rutile-type iridium oxide / PBEsol / density of states within about 0.2 eV of the Fermi energy: 0.468 states/eV per atom / directionally averaged bare plasma frequency: 3.941 eV / free-carrier plasma energy in the ab plane: 4.240 eV / Drude plasma energy ħω_p along the c axis: 3.262 eV / ⟨ρλ⟩ (orientational average): 11.90 10⁻¹⁶ Ω m² / ρλ perpendicular to the c-axis: 10.70 10⁻¹⁶ Ω m²
hexagonal AlGaLi (P6_3/mmc) / PBE / density of states within about 0.2 eV of the Fermi energy: 0.306 states/eV per atom
zinc thioaluminate, nanosheet, 2L, θ = 0°, S aligned over a deeper S atom / PBE+D3(BJ) / density of states within about 0.2 eV of the Fermi energy: 0.114 states/eV per atom / binding energy per unit area between the two layers: 0.698 J/m^2
CrB-type calcium monosilicide, at 4 gigapascals / PBEsol / density of states within about 0.2 eV of the Fermi energy: 0.457 states/eV per atom / directionally averaged bare plasma frequency: 3.095 eV / ⟨ρλ⟩ (orientational average): 22.79 10⁻¹⁶ Ω m²
rhombohedral indium(10-11) slab (R-3m), 8.6 Å thick / PBE / density of states within about 0.2 eV of the Fermi energy: 0.497 states/eV per atom
body-centered cubic tungsten / PBEsol / density of states within about 0.2 eV of the Fermi energy: 0.450 states/eV per atom / Fermi velocity averaged over the Fermi surface: 8.221 10⁵ m/s / VRH shear modulus G: 157.3 GPa / VRH Young's modulus: 406.8 GPa / elastic stiffness c11: 547.7 GPa / elastic stiffness c12: 216.9 GPa; vs experiment: shear modulus 160 GPa (isotropic-solid value), Young's modulus 400 GPa (bcc), C11 523 GPa (bcc, single crystal, 298 K), C12 199 GPa (single crystal, 298 K)
trigonal CNTiV (P3m1) / r²SCAN / density of states within about 0.2 eV of the Fermi energy: 0.259 states/eV per atom / Fermi velocity averaged over the Fermi surface: 3.373 10⁵ m/s / VRH shear modulus G: 150.8 GPa / VRH Young's modulus: 386.6 GPa / elastic stiffness c11: 561.9 GPa / elastic stiffness c12: 175.3 GPa
Na2Au (I4/mcm) / r²SCAN / density of states within about 0.2 eV of the Fermi energy: 0.279 states/eV per atom / directionally averaged bare plasma frequency: 5.922 eV / free-carrier plasma energy in the ab plane: 4.358 eV / Drude plasma energy ħω_p along the c axis: 8.200 eV / ⟨ρλ⟩ (orientational average): 15.63 10⁻¹⁶ Ω m² / ρλ perpendicular to the c-axis: 24.73 10⁻¹⁶ Ω m²
AlB2-type ZrB2 (P6/mmm), -1.6% biaxial strain in the (11-20) plane / PBE / density of states within about 0.2 eV of the Fermi energy: 0.102 states/eV per atom / strain energy Es: 10.63 meV per atom / ⟨σ∥⟩ (tension positive): -10.17 GPa
fcc copper, biaxially strained by -0.8% in the (001) plane / PBEsol / density of states within about 0.2 eV of the Fermi energy: 0.298 states/eV per atom / Fermi velocity averaged over the Fermi surface: 10.86 10⁵ m/s / directionally averaged bare plasma frequency: 9.117 eV / free-carrier plasma energy in the ab plane: 9.113 eV / Drude plasma energy ħω_p along the c axis: 9.124 eV / ⟨ρλ⟩ (orientational average): 6.480 10⁻¹⁶ Ω m²; vs experiment: unstrained Cu (Fm-3m): plasma energy 8.88 eV (Drude fit to measured dielectric function), plasma energy 9 eV (approximate, Drude plasma energy), plasma energy 9.3 eV (bulk)
1T-TiTe2 (P-3m1), -2.4% biaxial strain in the (0001) plane / rev-vdW-DF2 / density of states within about 0.2 eV of the Fermi energy: 0.506 states/eV per atom / Fermi velocity averaged over the Fermi surface: 4.537 10⁵ m/s / strain energy Es: 9.642 meV per atom / ⟨σ∥⟩ (tension positive): -2.432 GPa
LaNi2P2 (I4/mmm) / PBEsol / density of states within about 0.2 eV of the Fermi energy: 0.367 states/eV per atom / directionally averaged bare plasma frequency: 4.051 eV / free-carrier plasma energy in the ab plane: 3.857 eV / Drude plasma energy ħω_p along the c axis: 4.415 eV / ⟨ρλ⟩ (orientational average): 14.94 10⁻¹⁶ Ω m² / ρλ perpendicular to the c-axis: 16.58 10⁻¹⁶ Ω m²
tetragonal aluminum (I4_1/amd) / r²SCAN / density of states within about 0.2 eV of the Fermi energy: 0.462 states/eV per atom / Fermi velocity averaged over the Fermi surface: 14.61 10⁵ m/s / directionally averaged bare plasma frequency: 12.67 eV / free-carrier plasma energy in the ab plane: 12.39 eV / Drude plasma energy ħω_p along the c axis: 13.23 eV / ⟨ρλ⟩ (orientational average): 4.912 10⁻¹⁶ Ω m²; vs experiment: Al (Fm-3m): plasma energy 14.76 eV (Drude parameter), plasma energy 14.9 eV, product of resistivity and mean free path 7.6 10⁻¹⁶ Ω m² (single crystal, by Fuchs' model, residual resistivity against thickness); Al (fcc, Fm-3m): plasma energy 14.75 eV (optical)
β-tin silicon (I4_1/amd) / LDA / density of states within about 0.2 eV of the Fermi energy: 0.352 states/eV per atom / Fermi velocity averaged over the Fermi surface: 12.59 10⁵ m/s / E − E(diamond structure): 203.0 meV per atom
TiTaCu2 (P-6m2) / PBEsol / density of states within about 0.2 eV of the Fermi energy: 0.995 states/eV per atom / directionally averaged bare plasma frequency: 4.533 eV / free-carrier plasma energy in the ab plane: 4.388 eV / Drude plasma energy ħω_p along the c axis: 4.810 eV / ⟨ρλ⟩ (orientational average): 9.642 10⁻¹⁶ Ω m² / ρλ perpendicular to the c-axis: 10.00 10⁻¹⁶ Ω m²
NbSe2, sheet, two layers, turned 180°, Se over Se / r²SCAN / density of states within about 0.2 eV of the Fermi energy: 0.866 states/eV per atom
LaAlGe (I41md), at 1 GPa / r²SCAN (remark: doubtful) / density of states within about 0.2 eV of the Fermi energy: 0.177 states/eV per atom
tetragonal AsSiTa (P4/nmm) / r²SCAN / density of states within about 0.2 eV of the Fermi energy: 0.240 states/eV per atom
B2 RuTi, biaxially strained by +2% in the (110) plane / PBEsol / density of states within about 0.2 eV of the Fermi energy: 0.255 states/eV per atom / Fermi velocity averaged over the Fermi surface: 7.104 10⁵ m/s / directionally averaged bare plasma frequency: 4.799 eV / ⟨ρλ⟩ (orientational average): 15.16 10⁻¹⁶ Ω m² / strain energy Es: 13.14 meV per atom / ⟨σ∥⟩ (tension positive): 7.310 GPa
hexagonal N3NbTa2 (P-62m) / PBEsol / density of states within about 0.2 eV of the Fermi energy: 0.126 states/eV per atom / directionally averaged bare plasma frequency: 3.204 eV / free-carrier plasma energy in the ab plane: 3.202 eV / Drude plasma energy ħω_p along the c axis: 3.209 eV / ⟨ρλ⟩ (orientational average): 32.76 10⁻¹⁶ Ω m² / ρλ perpendicular to the c-axis: 32.74 10⁻¹⁶ Ω m²
RhAl (P3m1) / optB86b-vdW / density of states within about 0.2 eV of the Fermi energy: 0.711 states/eV per atom / Fermi velocity averaged over the Fermi surface: 4.648 10⁵ m/s
ordered W0.5Mo0.5Si2, film, in (100) orientation,, ~9 Å thick ({110} of the parent tetragonal lattice), outermost Mo replaced by V / PBE / density of states within about 0.2 eV of the Fermi energy: 0.620 states/eV per atom / spin polarization near the Fermi level: -21.61 % / maximum local spin moment: 0.819 μ_B
TaSbS2 (P-6m2) / revPBE / density of states within about 0.2 eV of the Fermi energy: 0.288 states/eV per atom
trigonal NbSiTa (P3m1) / PBE / density of states within about 0.2 eV of the Fermi energy: 0.486 states/eV per atom / Fermi velocity averaged over the Fermi surface: 5.196 10⁵ m/s / directionally averaged bare plasma frequency: 4.735 eV / free-carrier plasma energy in the ab plane: 5.008 eV / Drude plasma energy ħω_p along the c axis: 4.135 eV / ⟨ρλ⟩ (orientational average): 13.47 10⁻¹⁶ Ω m²